Task: estimate the PBEsol result for MgCdZnSeS2 (C2).
Answer: ε<sub>s</sub> 8.8

Q: What does r²SCAN+rVV10 give for C10H10AgN3O5 (P-1, no. 2)?
A: The effective hole mass along a direction 11 degrees from the crystallographic b axis is 3.5 m₀, the hole effective mass at 12 degrees from the direction perpendicular to the bc plane is 14 m₀ and the m<sub>h</sub>* (10° from c*) is 39 m₀.

Q: What does r²SCAN give for TiPd<sub>5</sub>Sn (P4/mmm, #123)?
A: The 3d-projected local density of states at the Fermi level per eV per titanium atom is 0.48, the 4d-projected local density of states at the Fermi level per eV per palladium atom is 0.086, the 5s-projected local density of states at the Fermi level per eV per tin atom is 0.083 and the 5p-projected local density of states at the Fermi level per eV per tin atom is 0.30.

Task: estimate the PBEsol result for wolframite-type NiWO<sub>4</sub> (-0.75% biaxial strain parallel to (010)) (remark: not the ground state).
Answer: magnetization M 0.33 μB per atom

Task: estimate the r²SCAN result for Pt<sub>3</sub>SnO<sub>8</sub> (P2/m, #10).
Answer: ρ 9.64 g/cc, energy above the convex hull of competing phases 48 meV atom⁻¹ and atomization energy per atom 4.47 eV/atom

Task: estimate the r²SCAN result for ScMgAu (P6<sub>3</sub>/mmc, #194).
Answer: scandium 3d occupation number per atom 2.1, occupied Sc 3d band centre relative to E<sub>F</sub> -1.87 eV, gold 5d occupation number per atom 9.6 and occupied Au 5d band centre relative to E<sub>F</sub> -5.10 eV

Q: What does r²SCAN+rVV10 give for KNbOBr4 (C2)?
A: The E<sub>f</sub> is -1.71 eV/atom.

Task: estimate the HSE06 result for Y6C3Se2S (C2/m) (at 1.5 GPa).
Answer: volume 19.4 Å³/atom

Task: estimate the r²SCAN result for the NiRuAl<sub>2</sub>(110) surface (Fm-3m, #225) (spin polarisation off).
Answer: surface energy per unit area 2.05 J/m^2

Task: estimate the LDA (VWN) result for Li2Lu2Pd2SiGe (R3m) (1 + 1 superlattice).
Answer: directional harmonic mean hole mass ⟨1/m<sub>h</sub>*⟩⁻¹ 0.236 m₀

Q: What does RPBE give for zircon-type TbVO<sub>4</sub>?
A: The lattice parameter a is 7.309 angstrom and the unit-cell parameter c is 6.375 angstrom.
Experiment gives it a = 7.177, c = 6.329 Å (diffraction).

Task: estimate the r²SCAN result for Nb<sub>2</sub>RuPd (P4/mmm, #123).
Answer: 4d-projected local density of states at the Fermi level per eV per niobium atom 1.01, 4d-projected local density of states at the Fermi level per eV per ruthenium atom 0.63 and 4d-projected local density of states at the Fermi level per eV per palladium atom 0.27